First-principles data

formula	space group	theory	remark	E_f [eV per atom]	observed
SrCaPd4P4	Cmmm, #65	PET-OMAD-S (machine-learned potential)	-	-0.91	-
BaReO3Cl3	Cc, #9	r²SCAN+rVV10	-	-2.05	-
K2PdBr4 (potassium tetrabromopalladate)	P4/mmm, #123	PBE	doubtful: it includes the strain energy of another functional's geometry	-1.26	formation enthalpy = -938.1 kJ/mol (298.15 K, National Bureau of Standards selected thermochemical value)
LuCuS2	Pnma	r²SCAN+D4	-	-1.56	-
InBNSb	R3m, #160	MACE-MPA-0 (machine-learned potential)	-	0.10	-
D88 Zr5Si3	-	r²SCAN	-	-0.87	formation enthalpy = -576.1 kJ/mol (hexagonal)
Ba4CaIn2Sb	I4/mcm	PBEsol	-	-0.57	-
Pd2Pb3	P6_3/mmc, #194	r²SCAN	-	-0.24	-
CdHfF6	Fm-3m, #225	HSE06	-	-3.37	-
AuCu3-type ScIn3	Pm-3m	PBEsol	-	-0.37	-
Li3ScCu2Ge2	I-42d, #122	PBE	-	-0.40	-
As2Se3 (arsenic selenide)	P-3m1, #164	r²SCAN+rVV10	-	-0.10	As2Se3 (phase not stated): formation enthalpy = -102.6 kJ/mol